DFT results

With r²SCAN, we obtain for NaMg2V3O10 (P-1) a volume of 12.5 A^3/atom. In the lab, NaMg2V3O10 (P-1) shows a volume of 12.58 Å³/atom (293 K, diffraction).
With PBEsol, we obtain for the neutral point defect V_In in InTi₅ (P6̄2m, No. 189) (periodic cell with 36 atoms) an electronic density of states near the Fermi level (within about 0.4 eV) of 1.271 states/eV per atom.
Calculations on TiCrMnC (P4/nmm) (double counting: fixed, bands: r2scan, kelvin: 600) with r²SCAN+DMFT at 600 K with a fixed double counting, paramagnetic yield a largest long-lived local moment along one axis in paramagnetic DMFT of 0.68 μB and a largest unscreened (instantaneous) local moment along one axis within DMFT of 2.18 μB.
With PBEsol, we obtain for β-diniobium carbide (P3̄1m, No. 162) (-1% [112̄0] uniaxial strain) a volume of 13.7 A^3/atom.
With r²SCAN, we obtain for Cu₃FePd₄ (P4/mmm, No. 123) a ρλ product along the least favorable axis of 20.7 ×10⁻¹⁶ Ω m² and a transport spin polarization Pt of 65 %.
With CAM-B3LYP, we obtain for chalcopyrite magnesium silicon arsenide (I4̄2d, No. 122) ([100]–[001] shear strain: +2.25%) a theoretical Eg (direct) of 4.442 eV and a median photon energy hν for optical transitions of 7.664 eV. When unstrained MgSiAs2 (I-42d) is measured, the optical gap is 1.83 eV (at an unstated temperature).
With r²SCAN+U, we obtain for Ca₂CrO₆Ta (P2₁/m, No. 11) an absolute value of eQV_zz/h at the tantalum nucleus of 1202 MHz and a highest nuclear quadrupole resonance frequency of tantalum of 257 MHz.
With MACE-MPA-0 (machine-learned potential), we obtain for ordered Al₀.₅In₀.₅P₀.₂₅As₀.₂₅Sb₀.₅ (Cm, No. 8) (-1.5% [100] uniaxial strain, lateral dimensions fixed) (remark: without LO-TO splitting) a highest Γ-point phonon frequency of 344 1/cm.
Calculations on AgInS₄Sn (P4₁22, No. 91) with r²SCAN yield a mass per unit volume of 4.92 g/cc, an E_compound − E_competing phases of -24 meV atom⁻¹ and an atomization energy per atom of 3.47 eV atom⁻¹. As measured, AgInS4Sn (spinel, Fd-3m) has a density of 4.923 g/cm³ (X-ray density).
With r²SCAN, we obtain for AuGeLa (P6₃/mmc, No. 194) a theoretical E_gap of 0.00 eV.
Calculations on K₄O₈RuSc₃ (R3̄m, No. 166) with r²SCAN yield a m*_DOS (electrons) of 12 m0, a conduction band effective density of states Nc at 300 K of 1.1e+21 per cm³, an E(next same-spin CB) − E(lowest CB) of 1.18 eV, an effective mass (holes) of 5.5 m0, a hole density-of-states effective mass of 6.2 m0 and a VB effective density of states at 300 K of 3.9e+20 per cm³.
With r²SCAN+rVV10, we obtain for NaUO3Cl (P21/m) a CBM effective mass of 9.80 m0.
Calculations on CGeTa₃ (Cmcm, No. 63) with HSE03 yield a volume of 14.5 A^3/atom.
Calculations on BaCaSb₂Zn (Cmc2₁, No. 36) with HSE06+SOC yield a Seebeck coefficient at zero doping and 600 K with 1/τ(E) ∝ DOS(E) of -62 μV/K and a Seebeck coefficient at zero doping and 900 K with 1/τ(E) ∝ DOS(E) of -81 μV/K.
Calculations on C9H6N3O7Tb (P-1) with r²SCAN+rVV10 (remark: 4f levels left out) yield a pressure derivative of the band gap of 57.8 meV/GPa, a theoretical band-gap deformation potential dE_g/d ln V of -1.40 eV, a theoretical volume deformation potential of the minimum direct band gap of -1.04 eV and a bulk modulus of 24.3 GPa.
Calculations on CB electrons in SSe₂Zn₃ (Cc, No. 9) with HSE06+SOC yield a S (900 K, doping 1e+18 cm⁻³) of -402 μV/K, a S (900 K, doping 1e+19 cm⁻³) of -212 μV/K and a S (900 K, doping 1e+20 cm⁻³) of -73 μV/K.